DFT results

- AgSbF6 (R-3, no. 148), at p = 3 GPa: HISS volume 14.7 Å³ per atom; vs measured: AgSbF6 (Ia-3) at ambient pressure: volume = 14.70 Å³/atom (diffraction)
- Zr5Ge3 (P63/mcm): r2SCAN+D4 volume 19.8 Å³ per atom
- Ca2InS4 (P-1): DFT (r2SCAN) volume 23.6 Å³ per atom
- BaSr2Cu3O6 (C2/m, no. 12): HSE12 volume 13.8 Å³ per atom
- CsTl2CuCl5 (I4/mcm): r2SCAN+rVV10 volume 28.3 Å³ per atom
- PtCu2Al (P4/mmm, no. 123): BEEF-vdW volume 13.6 Å³ per atom
- Y3AgSnS7 (P6_3, no. 173): DFT (r2SCAN) volume 21.6 Å³ per atom
- SnGeO (R-3m, no. 166): r2SCAN+rVV10 volume 22.3 Å³ per atom
- Sc2SbBi (P6_3/mmc, no. 194): DFT (r2SCAN) volume 26.5 Å³ per atom
- La4Pd12Au (Im-3m): DFT (r2SCAN) volume 19.1 Å³ per atom
- La4BiAs3 (Pmmm, no. 47): r2SCAN+rVV10 volume 31.1 Å³ per atom
- Cs2Cu2HfSe4 (P2, no. 3), ordered C222 structure with 50% unlike-atom pairs: DFT (r2SCAN) volume 28.5 Å³ per atom
- low-temperature monoclinic BaBiO3 (P2_1/c, no. 14): DFT (r2SCAN) volume 16.6 Å³ per atom; vs measured: volume = 16.36 Å³/atom (diffraction)
- C11H15CuCl2N2O2 (P1, no. 1), at p = 4 GPa: PET-MAD-S 1.6+D3(BJ) (machine-learned potential) volume 8.2 Å³ per atom
- Ag6Cu3AlIn2 (C2/m, no. 12): DFT (r2SCAN) volume 16.3 Å³ per atom
- triclinic CaSi2O5: DFT (r2SCAN) volume 10.3 Å³ per atom; vs measured: CaSi2O5 (C2/c): volume = 10.00 Å³/atom (diffraction)
- RbK6Mo3O13 (P-1, no. 2): r2SCAN+U volume 19.2 Å³ per atom
- LaCoRhAs2 (P4/nmm, no. 129): DFT (r2SCAN) volume 17.9 Å³ per atom
- Ag2HfCl6 (P-31m): r2SCAN+rVV10 volume 25.1 Å³ per atom
- Ga3Al2Sb5 (R3m): PET-OMat-S (machine-learned potential) volume 30.1 Å³ per atom
- MnPd7Ge2 (I4/mmm, no. 139): DFT (r2SCAN) volume 15.8 Å³ per atom
- CsLi2Br3 (P-4m2, no. 115): SevenNet-0 (machine-learned potential) volume 31.4 Å³ per atom
- MgCd2HgSe4 (Amm2, no. 38): r2SCAN+D3(BJ) volume 27.9 Å³ per atom
- La6IrS5 (C2/m, no. 12): r2SCAN+rVV10 volume 25.7 Å³ per atom